Within r²SCAN, tetragonal SrAu2ZnAl (I-4m2, No. 119) is found to have a worst-axis ρ_0λ of 27.0 ×10⁻¹⁶ Ω m². Within DFT-LDA, D019 Fe3Sn is found to have a cell volume per atom of 12.7 A^3/atom. In the lab, it shows a volume of 13.98 Å³/atom (diffraction). Ti3GaN (Cmcm) was studied in r²SCAN, where its nearest-neighbour Ti–N distance equals 2.07 angstrom and its nearest-neighbour Ti–Ga distance equals 2.67 angstrom. Within r²SCAN, ZrRuAs (P-62m) is found to have an average interband ε₂ between 800 and 2500 nm of 30. tetragonal La2MgPd3Sb4 (P-4m2, No. 115) was studied in r²SCAN, where its nearest-neighbour Pd–Sb distance equals 2.62 angstrom, its nearest-neighbour Mg–Sb distance equals 2.80 angstrom and its nearest-neighbour La–Sb distance equals 3.46 angstrom. Within r2SCAN+SOC, CdI2-type vanadium diiodide (P-3m1, No. 164) is found to have a V orbital moment for magnetization along the a axis of 0.016 Bohr magnetons. The (110) surface of Sr2CaAlO4F (Fmmm) was studied in r²SCAN, where its surface formation energy equals 1.20 J/m². Within r²SCAN, orthorhombic ScAlGe (Cmcm, No. 63) is found to have a maximum phonon energy of 46 meV. Within SCAN+rVV10, trigonal ordered MgS0.5Te0.5 (P3m1, No. 156) is found to have an energy difference ΔE with respect to the R3m phase of -5.69 meV atom⁻¹. amorphous GeSeS (atomic ratio Ge:Se:S = 25:46:29) was studied in r2SCAN+rVV10 (remark: a learned potential made the glass), where its mass density equals 3.54 g/cm^3. Sc4GeTe4 (C2/m) (at 600 K) was studied in r2SCAN+rVV10, where its median mean free path of heat carriers equals 29 nm, its median velocity of the phonons responsible for heat conduction equals 2.1 km s⁻¹ and its thermal-conductivity-weighted median phonon lifetime equals 12 ps. Within GGA-PBEsol, Sc2ZnTiO6 (R-3) is found to have a wavenumber of the lowest-lying optical phonon at the Brillouin zone centre (negative if imaginary) of 118.9 cm^-1, an average ε_∞ of 5.421, a n_avg (long-wavelength limit, mean over directions) of 2.328 and a linear birefringence (e-ray index minus o-ray index) of 0.046. Within r²SCAN, monoclinic Mn3Sc3S8 (C2/m, No. 12) is found to have a distance to the convex hull of 22 meV atom⁻¹, an energy of cohesion of 4.89 eV atom⁻¹ and a ρ of 3.18 g/cm^3. rhombohedral Zr2NiGa3 (R-3m, No. 166) was studied in HSE, where its density of states within about 0.4 eV of the Fermi energy equals 0.589 states/eV per atom and its highest Γ-point phonon frequency of the simulation cell equals 291.1 cm^-1. cubic Fe3IrN (Pm-3m, No. 221) was studied in HSE, where its largest single-site spin moment (m_max) equals 3.097 Bohr magnetons. Within r2SCAN+rVV10, a neutral S vacancy in 3R-MoSeS (R3m) (S-rich) is found to have a defect formation energy without geometry optimisation of 3.44 eV and a ΔM_net of 0.0 Bohr magnetons.